DFT results

crystal	symmetry	system	method	theoretical smallest direct gap [eV]	experiment
CdHgSTe	No. 156	+2.4% axial strain in the [0001] direction	HSE06 hybrid DFT	0.251	-
TlAlBr₄	No. 12	2D form, 1L nanosheet	PBE0@PBE	4.823	-
GaAlN₂	No. 6	under biaxial strain of +1.5% in the (100) plane, other dimensions fixed	PW91	2.005	-
HfO2	P42/nmc	at 8 GPa	GW (G0W0 from PBE)	6.313	HfO2 (monoclinic, P21/c) at ambient pressure: smallest direct gap = 5.61 eV (powder, 300 K, diffuse reflectance)
rock-salt BaS	Fm-3m	-	HSE06 hybrid DFT	3.232	smallest direct gap = 3.94 eV (NaCl type, single crystal, 2 K, direct gap at X point)
GaAlSb₂	No. 115	under an applied pressure of 6 GPa	HSE06 hybrid DFT	1.323	-
Tl3SbS3	R3m	-	B3PW91	2.589	-
rock-salt MgS	Fm-3m	-	HSE06@PBE	4.966	-
B3 beryllium telluride	-	under an applied pressure of 4 GPa	DFT (PBE)	3.562	BeTe (F-43m) at ambient pressure: smallest direct gap = 4.1 eV (298 K)
Te₂Se	No. 5	(100) slab, 10.8 Å slab	HSE03	0.939	-
BeZnS₂	No. 160	biaxially strained by +2% in the (0001) plane	HSE06+D3(BJ)	4.525	-
rock-salt PbSe	Fm-3m	-	GW (G0W0 from LDA)	0.392	smallest direct gap = 0.29 eV (rocksalt, 300 K)